At the DFT-r2SCAN level, In$_3$Ga$_3$B$_2$As$_8$ in Pm, no. 6 shows an a of 6.949 Å, a b-axis length of 3.954 Å and a length of lattice vector c of 13.13 Å. According to DFT-r2SCAN, stannite Cu2CdSnSe4 in I-42m has an a of 5.853 Å and a length of lattice vector c of 11.47 Å. In the lab, it shows a = 5.834 Å (tetragonal). At the DFT-r2SCAN level, RuCu$_3$Al$_5$ in I$\bar{4}$m2, no. 119 shows an a of 3.969 Å, a length of lattice vector c of 17.63 Å, a crystallographic density D$_x$ of 5.102 g/cc, an average nearest-neighbor distance of 2.426 Å, a shortest Al nearest-neighbour distance of 2.402 Å and a first-shell Al bond distance (max.) of 3.023 Å. According to DFT-r2SCAN, In3Ga2N4As in R3m (+0.75% uniaxial strain along [0001]) has an a of 3.540 Å, a length of lattice vector c of 44.41 Å, a crystallographic density D$_x$ of 6.356 g/cc, an average nearest-neighbor distance of 2.090 Å, a shortest N nearest-neighbour distance of 1.921 Å and a first-shell N bond distance (max.) of 2.188 Å. At the DFT-PBE level, hexagonal tantalum diboride shows an a of 3.100 Å. As measured, it has a = 3.06, c = 3.293 Å (diffraction). According to DFT-HSE06, Cd$_2$Hg$_2$SeS$_3$ in C2, no. 5 has an a of 13.35 Å, a b-axis length of 5.966 Å, a length of lattice vector c of 5.963 Å, a crystallographic density D$_x$ of 6.261 g/cc, an average nearest-neighbor distance of 2.566 Å and a lattice parameter β (conventional cell) of 116.5 °. According to AM05, tetragonal TlInSe2 in I4/mcm has an a of 8.087 Å and a length of lattice vector c of 6.843 Å. Experiment gives TlInSe2 (I4/mcm) a = 8.075 Å. According to DFT-r2SCAN, the Pb$_{\mathrm{As}}$ defect in SrAs in P$\bar{6}$m2, no. 187 (6.25% Pb) has an a of 4.879 Å, a length of lattice vector c of 6.148 Å, a ⟨d$_{NN}$⟩ at the dopant site of 2.937 Å and a per-atom volume change ΔV/V$_0$ of 1.877 %. According to DFT-PBEsol, CrV$_2$MoO$_6$ in R3, no. 146 (-2.4% biaxial strain in the (0001) plane) has an a of 4.621 Å, a length of lattice vector c of 15.14 Å, a crystallographic density D$_x$ of 6.153 g/cc, an average nearest-neighbor distance of 1.938 Å, a shortest Cr nearest-neighbour distance of 1.921 Å and a first-shell Cr bond distance (max.) of 1.979 Å. According to rVV10, niobium pentafluoride in C2/m, no. 12 has an a of 9.498 Å, a b-axis length of 14.373 Å, a length of lattice vector c of 4.977 Å and a unit cell parameter beta of 98.28 °. Experiment gives it a = 9.627, b = 14.456, c = 5.128 Å (293 K, powder XRD, on the paper's own axes). At the DFT-r2SCAN level, monoclinic chromium(III) chloride shows an a of 6.009 Å, a b-axis length of 10.405 Å, a length of lattice vector c of 6.315 Å and a unit cell parameter beta of 107.79 °. Experimentally, it has a = 5.96, b = 10.319, c = 6.116 Å (monoclinic, powder, 293 K, neutron diffraction, on the paper's own axes). According to DFT-r2SCAN, BiCuOSe in P4/nmm has an a of 3.918 Å and a length of lattice vector c of 9.030 Å. In the lab, it shows a = 3.922, c = 8.916 Å (ZrCuSiAs-type tetragonal, ceramic, 300 K, XRD Rietveld refinement). At the DFT-r2SCAN level, NiCu$_4$ in I4/m, no. 87 (+1.2% biaxial strain in the (001) plane) shows an a of 5.671 Å, a length of lattice vector c of 3.499 Å, a crystallographic density D$_x$ of 9.232 g/cc, an average nearest-neighbor distance of 2.497 Å, a shortest Cu nearest-neighbour distance of 2.496 Å and a first-shell Cu bond distance (max.) of 2.554 Å. According to DFT-r2SCAN, the Hf$_{\mathrm{Y}}$ defect (next to 3 S, 1 Se and 2 Si) in Y$_4$SiSeS$_2$ in P2/m, no. 10 (1 in 16) has an a of 6.894 Å, a b-axis length of 3.990 Å, a length of lattice vector c of 6.974 Å, an average distance from the impurity site to the 6 nearest atoms of 2.750 Å and a per-atom volume change ΔV/V$_0$ of -1.383 %. At the DFT-PBEsol level, NiCuAg$_2$ in C2/m, no. 12 shows an a of 4.705 Å, a b-axis length of 2.723 Å, a length of lattice vector c of 8.789 Å, a crystallographic density D$_x$ of 10.13 g/cc, an average nearest-neighbor distance of 2.664 Å and an average distance between Cu and its 12 nearest neighbours of 2.703 Å. At the DFT-r2SCAN level, Sc substituting for Ru in CsCl-type RuSi in Pm-3m (1 in 16) shows an a of 2.937 Å, an average distance from the impurity site to the 8 nearest atoms of 2.647 Å and a per-atom volume change ΔV/V$_0$ of 2.366 %.